Calculated properties

* CaFe2O4-type NaMn2O4: r2SCAN+U theoretical Eg^dir 0.81 eV
* RbCl3 (space group Pnma): HSE06 hybrid DFT theoretical Eg^dir 4.04 eV, theoretical SOC-corrected band gap 3.95 eV
* Y4Al2O9 (space group P21/c): r2SCAN0 theoretical Eg^dir 7.22 eV, density 4.57 g cm⁻³, formation energy ΔEcp relative to the most competing phases 22 meV/atom; vs experiment: density 4.497 g/cm³ (ceramic, 99.5% dense, spark plasma sintered at 1800 C, Archimedes)
* K4Pb9 (space group P2_1/m): HSE06 hybrid DFT theoretical Eg^dir 0.49 eV, theoretical SOC-corrected band gap 0.60 eV, theoretical minimum direct band gap with spin-orbit coupling 0.60 eV
* CaHgP2O7 (space group P-1): HSE06 hybrid DFT theoretical Eg^dir 4.40 eV, theoretical SOC-corrected band gap 3.97 eV, theoretical minimum direct band gap with spin-orbit coupling 4.38 eV
* Bi2SnSe4 (space group Cmcm): r2SCAN+rVV10 theoretical Eg^dir 1.06 eV, theoretical SOC-corrected band gap 0.18 eV
* Cs2Pb2TeS2 (space group C2/m): HSE06 hybrid DFT theoretical Eg^dir 1.77 eV, theoretical SOC-corrected band gap 1.16 eV, theoretical minimum direct band gap with spin-orbit coupling 1.35 eV
* Rb2NaMn3F12 (space group P-1): r2SCAN+U theoretical Eg^dir 1.95 eV
* Tl2CaBr8 (space group C2/m): HSE06 hybrid DFT theoretical Eg^dir 2.33 eV, theoretical SOC-corrected band gap 2.21 eV, theoretical minimum direct band gap with spin-orbit coupling 2.21 eV
* K3CrPu2S6 (space group C2/m): HSE06 hybrid DFT theoretical Eg^dir 1.65 eV
* HgZn2Se3 (space group Cc): HSE06 hybrid DFT theoretical Eg^dir 1.39 eV, theoretical SOC-corrected band gap 1.26 eV
* SnGeSi2 (space group I-42d): HSE06 hybrid DFT theoretical Eg^dir 1.20 eV, theoretical SOC-corrected band gap 0.97 eV, theoretical minimum direct band gap with spin-orbit coupling 1.12 eV
* Sc2InS4 (space group C2/m): r2SCAN meta-GGA theoretical Eg^dir 1.69 eV
* Ca4ReN5 (space group I4): r2SCAN meta-GGA theoretical Eg^dir 1.87 eV, theoretical SOC-corrected band gap 1.72 eV
* C6H3Ag2ClO4S (space group P2_1/c): HSE06 hybrid DFT theoretical Eg^dir 3.11 eV, theoretical SOC-corrected band gap 3.10 eV
* Ba2GaSe4 (space group P2_1/c): LAK theoretical Eg^dir 1.57 eV; vs experiment: band gap 1.63 eV (UV/vis/NIR diffuse reflectance)
* Li2PaF6 (space group P-31m): HSE06 hybrid DFT theoretical Eg^dir 3.81 eV
* CoGeOSe (space group Pca2_1): r2SCAN meta-GGA theoretical Eg^dir 0.91 eV
* BaAgZrSbO6 (space group P4/nmm): HSE06 hybrid DFT theoretical Eg^dir 4.30 eV
* Gd2SnO5 (space group Cm): r2SCAN+rVV10 theoretical Eg^dir 3.66 eV
* Fr3BeH5 (space group I4/mcm): HSE06 hybrid DFT theoretical Eg^dir 3.41 eV, theoretical SOC-corrected band gap 3.33 eV, theoretical minimum direct band gap with spin-orbit coupling 3.38 eV
* YScBrCl2 (space group C2/m): r2SCAN+rVV10 theoretical Eg^dir 0.91 eV
* Li2CdSiSe4 (space group Pnma): HSE06 hybrid DFT theoretical Eg^dir 2.86 eV, theoretical SOC-corrected band gap 2.84 eV
* Mn2Sb3O6Cl (space group P2/c): HSE06 hybrid DFT theoretical Eg^dir 3.25 eV, theoretical SOC-corrected band gap 3.24 eV